DFT results

* triclinic Cr2Ba3O7 (space group P-1): r²SCAN+U stiffness coefficient c45 0.1 GPa, stiffness coefficient c46 -0.5 GPa, stiffness coefficient c56 1.6 GPa
* rhombohedral SmRbO2 (space group R-3m), Cl at the O position: r²SCAN with HSE06 band edges (remark: further charges may be stable; 4f levels left out) (+/0) thermodynamic transition level above the valence band edge 4.90 eV, donor ionization energy (+/0) 0.03 eV
* monoclinic C28H10F8Te4 (space group P21/c): PBE0-1/3 calculated direct gap Eg,dir 3.022 eV
* tetragonal AlCu2Au (space group P4/mmm): SCAN+rVV10 formation energy -0.35 eV/atom
* orthorhombic Al2Be2CsSbTe4 (space group C222): HSE06+D3 average volume per atom 31.6 Å³/atom
* rhombohedral NbLi3SeTe3 (space group R3m): HSE06 average volume per atom 35.0 Å³/atom
* rhombohedral Al2Co15Y2 (space group R-3m): r2SCAN calculated band gap 0.00 eV
* tetragonal ordered Ga0.5Al0.5Se (space group I4/mcm), +1% biaxial strain in the (001) plane: HSE06 calculated direct gap Eg,dir 0.739 eV, E_strain 0.828 meV/atom, average in-plane normal stress (+ tensile, − compressive) 0.595 GPa
* monoclinic AlIn3Mg2O8 (space group C2/m): r2SCAN net magnetic moment μ 0.00 μB/atom
* tetragonal PdRh2Ta (space group P4/mmm): r2SCAN average Bader volume per Ta atom 12.5 Å³, average Bader volume per Rh atom 15.5 Å³, average Bader volume per Pd atom 15.1 Å³
* monoclinic Nb2Ta8Ti (space group C2/m): r2SCAN bare plasma frequency ωpl 5.12 eV, vF,rms 3.67 ×10⁵ m/s, bulk resistivity × electron mean free path 7.39 ×10⁻¹⁶ Ω m², smallest intraband plasma frequency 4.31 eV, highest plasma frequency ωp in any direction 6.31 eV, ρλ product along the best axis 4.87 ×10⁻¹⁶ Ω m²
* amorphous indium-oxygen (40 at.% In and 60 at.% O), Ni at the In position, mean over sites, Fermi level at the valence band's top, against fcc Ni and tetragonal In: r2SCAN (remark: the same calculation in HSE06 failed its lab check; a learned potential made the glass) formation energy in charge state +1 1.89 eV, formation energy in charge state 0 2.48 eV, formation energy in charge state -1 3.67 eV
* orthorhombic PdMgCuO4 (space group Imma): r2SCAN dE_g/dP -6.8 meV/GPa, calculated change in band gap per unit volumetric strain 1.07 eV, calculated rate of change of the minimum vertical gap with the natural logarithm of volume 0.69 eV, d ln μ/d ln V of the magnetic moment μ 0.03, bulk modulus (K) 157 GPa
* Sr2Co3Ge (space group R-3m): PBEsol S-wave velocity of the polycrystalline material 1.925 km/s, Debye temperature (elastic) 251.4 K
* orthorhombic Pd3S (space group Cmcm), P at the S position, 25% P: r2SCAN DOS within ~0.4 eV of EF 0.530 states/eV per atom
* CaPt4P2 (space group P42/mnm): r2SCAN energy width ΔE of the hyperbolic window 0.00 eV, average interband dielectric loss factor ε″ over the 800–2500 nm band 41
* BaAg2GeS4 (space group I-42m): r2SCAN dNN(Ge–S) 2.22 Å, dNN(Ag–S) 2.60 Å, dNN(Ba–S) 3.26 Å
* hexagonal MnB2 (space group P6/mmm): HSE06 DOS within ~0.4 eV of EF 0.060 states/eV per atom, max. atomic spin moment ms 3.343 Bohr magnetons [experiment: ordered moment 2.6 μB (powder, for Mn, neutron diffraction)]
* orthorhombic AlFe2ThC (space group Cmcm), double counting: fixed, bands: pbesol, kelvin: 600: PBEsol+DMFT at 600 K with a fixed double counting, paramagnetic DMFT gap in the paramagnetic phase 0.0 eV, m*/m_DFT from DMFT 2.50, γ per formula unit (DMFT) 55.7 mJ/(mol K²), largest long-time local moment (z component, paramagnetic DMFT) 1.00 Bohr magnetons, largest DMFT instantaneous local moment m_inst along the spin quantisation axis 2.02 Bohr magnetons
* orthorhombic CuMg4La (space group Pmma): r2SCAN orbital-resolved DOS at EF for La 5d (eV⁻¹ per La atom) 1.59, orbital-resolved DOS at EF for La 4f (eV⁻¹ per La atom) 0.11, orbital-resolved DOS at EF for Cu 3d (eV⁻¹ per Cu atom) 0.049
* vacancy-ordered double perovskite PdRb2Cl6(331) surface (space group Fm-3m), terminated by 2 Cl over RbCl: r²SCAN+rVV10 out-of-plane displacement of outer chlorine atoms (positive away from the slab centre) -0.04 Å
* Y6GeP2Se3 (space group C2/m): r2SCAN average interband dielectric loss factor ε″ over the 800–2500 nm band 2.1
* rhombohedral VCo4NiS8 (space group R3m): r2SCAN ΔE to next VB (same spin) 0.03 eV
* triclinic NO2 (space group P-1), at 2 GPa: SevenNet-l3i5+D3(BJ) (machine-learned potential) (remark: without LO-TO splitting) maximum zone-center phonon frequency (no LO-TO splitting) 1836 1/cm [experiment: NO2 (Im-3) at ambient pressure: highest zone-centre phonon 1724 cm⁻¹ (Raman)]